First-principles data

We ran r²SCAN+rVV10 on Ba2K2Se6U in C2/m and found that its theoretical direct gap Eg^dir is 0.87 eV and its theoretical Eg (with SOC) is 0.72 eV.
When PbBi16O19(SO3)7 in P1 is calculated with hybrid DFT (HSE06), the theoretical direct gap Eg^dir is 2.88 eV, the theoretical Eg (with SOC) is 2.62 eV, the density ρ is 7.41 g cm⁻³ and the signed distance to the hull of all other phases (positive above) is 142 meV per atom.
We ran hybrid DFT (HSE06) on Na2LiCrBr6 in R3 and found that its theoretical direct gap Eg^dir is 3.39 eV.
We ran hybrid DFT (HSE06) on Bi4Te3S3 in R3m and found that its theoretical direct gap Eg^dir is 0.73 eV and its theoretical Eg (with SOC) is 0.00 eV. In the lab, Bi2Te1.5S1.5 (alloy, R-3m) shows a band gap of 0.2 eV (ARPES at 10-80 K).
We ran hybrid DFT (HSE06) on Cl6CoHoTl in P312 (remark: 4f levels left out) and found that its theoretical direct gap Eg^dir is 3.84 eV and its theoretical Eg (with SOC) is 3.86 eV.
We ran hybrid DFT (HSE06) on O6PbSnW in P-31c and found that its theoretical direct gap Eg^dir is 2.48 eV, its theoretical Eg (with SOC) is 2.44 eV and its theoretical minimum vertical band gap in the presence of SOC is 2.44 eV.
When Cl6NbTl in C2/c is calculated with hybrid DFT (HSE06), the theoretical direct gap Eg^dir is 3.17 eV, the theoretical Eg (with SOC) is 3.13 eV and the theoretical minimum vertical band gap in the presence of SOC is 3.13 eV.
When CeRb3Sb2Te6 in C2/m is calculated with hybrid DFT (HSE06), the theoretical direct gap Eg^dir is 2.07 eV.
When Na2MgMn2O6 in C2/m is calculated with hybrid DFT (HSE06), the theoretical direct gap Eg^dir is 4.00 eV.
We ran hybrid DFT (HSE06) on Cl2CuO2Pb2 in I4/mmm and found that its theoretical direct gap Eg^dir is 2.71 eV and its theoretical Eg (with SOC) is 2.72 eV.
We ran hybrid DFT (HSE06) on SrCo6O11 in P63/mmc and found that its theoretical direct gap Eg^dir is 1.88 eV.
When Rb4I3Cl in Cmmm is calculated with hybrid DFT (HSE06), the theoretical direct gap Eg^dir is 4.81 eV, the theoretical Eg (with SOC) is 4.52 eV and the theoretical minimum vertical band gap in the presence of SOC is 4.52 eV.
When Sc2GeO5 in C2/c is calculated with hybrid DFT (HSE06), the theoretical direct gap Eg^dir is 6.18 eV and the theoretical Eg (with SOC) is 6.18 eV.
We ran hybrid DFT (HSE06) on N3SrTaZn in Cc and found that its theoretical direct gap Eg^dir is 3.98 eV, its theoretical Eg (with SOC) is 3.69 eV, its density ρ is 6.76 g cm⁻³ and its signed distance to the hull of all other phases (positive above) is -2 meV per atom.
When Cl4CuO12Pb5Se4 in C2/c is calculated with hybrid DFT (HSE06), the theoretical direct gap Eg^dir is 3.29 eV and the theoretical Eg (with SOC) is 3.28 eV.
When Ba3MnSb2O9 in C2/c is calculated with r²SCAN+U, the theoretical direct gap Eg^dir is 2.27 eV and the theoretical Eg (with SOC) is 2.27 eV.
We ran hybrid DFT (HSE06) on Br7Cd2Rb3 in I4/mmm and found that its theoretical direct gap Eg^dir is 3.20 eV, its theoretical Eg (with SOC) is 2.66 eV and its theoretical minimum vertical band gap in the presence of SOC is 3.02 eV.
We ran hybrid DFT (HSE06) on LiMnO12P4 in P1 and found that its theoretical direct gap Eg^dir is 3.40 eV.
When C17H12BrNO in P-1 is calculated with hybrid DFT (HSE06), the theoretical direct gap Eg^dir is 3.53 eV and the theoretical Eg (with SOC) is 3.52 eV.
When Mo2O8U in Pban is calculated with hybrid DFT (HSE06), the theoretical direct gap Eg^dir is 1.36 eV.
When C12H22O2 in P21 is calculated with hybrid DFT (HSE06), the theoretical direct gap Eg^dir is 6.16 eV and the theoretical Eg (with SOC) is 5.99 eV.
We ran r²SCANh on Ga2MgTe4 in I-4 and found that its theoretical direct gap Eg^dir is 2.55 eV, its theoretical Eg (with SOC) is 2.08 eV, its density ρ is 4.91 g cm⁻³ and its signed distance to the hull of all other phases (positive above) is -8 meV per atom.
When N2OZr2 in P1 is calculated with hybrid DFT (HSE06), the theoretical direct gap Eg^dir is 2.95 eV and the theoretical Eg (with SOC) is 2.91 eV.
We ran DFT (r2SCAN) on F8Gd2LiNa in Cmcm and found that its theoretical direct gap Eg^dir is 6.59 eV.
We ran hybrid DFT (HSE06) on Cu(NH3)2CO3 in P21/c and found that its theoretical direct gap Eg^dir is 3.89 eV.
We ran hybrid DFT (HSE06) on Cs3KCd2Br8 in P-3m1 and found that its theoretical direct gap Eg^dir is 4.67 eV, its theoretical Eg (with SOC) is 4.50 eV and its theoretical minimum vertical band gap in the presence of SOC is 4.50 eV.
We ran hybrid DFT (HSE06) on Br8KNpSr2 in P2/m and found that its theoretical direct gap Eg^dir is 3.79 eV.
We ran r²SCAN+U+rVV10 on CuGeO3 in P-1 and found that its theoretical direct gap Eg^dir is 2.22 eV. Experiment gives CuGeO3 (dehydrated dioptase type, R-3) a band gap of 3.47 eV (powder, 300 K, UV-VIS reflectance).
When Ba2S4Th in Pbam is calculated with hybrid DFT (HSE06), the theoretical direct gap Eg^dir is 3.38 eV, the theoretical Eg (with SOC) is 3.31 eV and the theoretical minimum vertical band gap in the presence of SOC is 3.34 eV.
When C10H12ClNO2 in P-1 is calculated with r²SCAN+rVV10, the theoretical direct gap Eg^dir is 3.33 eV.
We ran hybrid DFT (HSE06) on GaO3Sb in R-3 and found that its theoretical direct gap Eg^dir is 4.45 eV, its theoretical Eg (with SOC) is 4.00 eV and its theoretical minimum vertical band gap in the presence of SOC is 4.44 eV.
We ran hybrid DFT (HSE06) on Na2PmTe4Y in P2/m (remark: 4f levels left out) and found that its theoretical direct gap Eg^dir is 1.75 eV, its theoretical Eg (with SOC) is 1.46 eV and its theoretical minimum vertical band gap in the presence of SOC is 1.46 eV.